r2SCAN+U gives FeMn₂LiO₄ (I-4) a volume per atom of 12.1 Å³ per atom.
LDA gives zinc-blende ZnS (at 2.5 GPa) a volume per atom of 18.2 Å³ per atom. As measured, ZnS (F-43m) at ambient pressure has a volume of 19.09 Å³/atom (diffraction).
PBE gives ZrBaF₆ (Fm-3m) a volume per atom of 25.0 Å³ per atom. As measured, ZrBaF6 (Cmme) has a volume of 15.02 Å³/atom (293 K, diffraction).
PBEsol predicts that L10 AuCu (P4/mmm) (+1.5% biaxial strain in the (001) plane) has a volume per atom of 14.3 Å³ per atom. In the lab, unstrained AuCu (P4/mmm) shows a volume of 14.39 Å³/atom (diffraction).
r2SCAN predicts that La₂CCl (P6₃/mmc) has a volume per atom of 23.8 Å³ per atom. Experimentally, La2CCl (R-3m) has a volume of 23.54 Å³/atom (diffraction).
r2SCAN predicts that Ga4Al2O9 (C2/m) has a volume per atom of 10.1 Å³ per atom.
r2SCAN predicts that BiPbTh₂ (R-3m) has a volume per atom of 34.2 Å³ per atom.
PBEsol gives Na₂Te (Fm-3m) (at 1.5 GPa) a volume per atom of 29.6 Å³ per atom. Experiment gives Na2Te (Fm-3m) at ambient pressure a volume of 32.60 Å³/atom (diffraction).
PET-MAD-S 1.6+D3(BJ) (machine-learned potential) predicts that AlAs (at 2 GPa) has a volume per atom of 22.0 Å³ per atom. Measurements on AlAs (F-43m) at ambient pressure find a volume of 22.67 Å³/atom (diffraction).
r2SCAN+rVV10 predicts that Au₂AsS₂ (C2/m) has a volume per atom of 22.9 Å³ per atom.
r2SCAN+rVV10 gives AuCs₂P (Cmcm) a volume per atom of 33.7 Å³ per atom.
MS2 predicts that In₄P₃Sb (P-43m) has a volume per atom of 27.8 Å³ per atom.